PdSeS [P3m1, No. 156] | r²SCAN+rVV10 | unscreened plasma energy of the conduction electrons: 3.61 eV | minimum Drude plasma frequency over polarization directions: 3.46 eV | −ε′/ε″ (633 nm): 0.13 | percentage of solar radiation absorbed by an opaque slab: 36 % | light transmittance τ$_{v}$ of a 10 nm layer: 15 %
monoclinic zirconium(IV) molybdate [C2/c, No. 15] | hybrid DFT (HSE06) | calculated E$_{gap}$: 4.4 eV
CuCdNp2O8 [Cmmm] | DFT (r2SCAN) | calculated E$_{g}$^dir: 0.74 eV | calculated E$_{g}$ (with SOC): 0.60 eV
BSe [R-3m], at 3 GPa | HSE03 | m$_{e}$*: 0.32 m_e
B2 VRu, (110) face, t$_{film}$ = 12.6 Å | r²SCAN+SOC | E$_{surf}$: 2.5 J/m²
CaRh$_{2}$In$_{9}$ [P6/mmm, No. 191] | DFT (r2SCAN) | perceptual lightness L*: 85 | a*: -1 | CIE b*: 2 | chroma C*: 2
In$_{4}$AsP$_{3}$ [I$\bar{4}$2m, No. 121] | HSE06 with spin-orbit coupling where it matters, averaged at 300 K, over all directions | avg. m$_{h}$* at the HSE06 level: 0.50 m_e
1T-SnSe2 [P-3m1], at 300 K | r²SCAN+rVV10 | frequency at 50% cumulative lattice thermal conductivity: 53 cm^-1 | frequency at 90% cumulative lattice thermal conductivity: 117 cm^-1
β-MgPd$_{3}$ | DFT (r2SCAN) | volume: 15 A^3/atom
Mn$_{3}$RhB [Pm$\bar{3}$m, No. 221] | DFT (r2SCAN) | net spin moment: 0.0 Bohr magnetons per atom
FeZn$_{7}$ [Fm$\bar{3}$m, No. 225] | DFT (r2SCAN) | average partial charge on iron by Bader partitioning: 0.13 e | average partial charge on zinc by Bader partitioning: -0.02 e
In8Pb2AsP3 [Pm] | DFT (PBEsol) | formation enthalpy: 0.0 eV/atom
Li$_{6}$PS$_{5}$I [Cc, No. 9] | DFT (r2SCAN) | root-mean-square displacement of Li along one axis at 298 K: 0.175 Å | root-mean-square displacement of P along one axis at 298 K: 0.106 Å | root-mean-square displacement of S along one axis at 298 K: 0.123 Å | root-mean-square displacement of I along one axis at 298 K: 0.139 Å
MoSi2-type OsAl$_{2}$(001)/cubic BaS(100) heterostructure, lattice match 2 | r²SCAN+rVV10 with HSE06 band edges | valence band offset E$_{v}$(OsAl$_{2}$) − E$_{v}$(BaS): 2.07 eV | conduction band offset E$_{c}$(OsAl$_{2}$) − E$_{c}$(BaS): 0.0364 eV
GaAlAsSb [P3m1] | DFT (LDA) | m$_{e}$*: 0.13 m_e
Tl$_{3}$TaS$_{4}$ [I$\bar{4}$3m, No. 217], based on the r²SCAN-rVV10 crystal structure | r²SCAN with its own U and V | calculated E$_{gap}$: 2.8 eV [observed: band gap 2.7 eV (optical absorption edge)]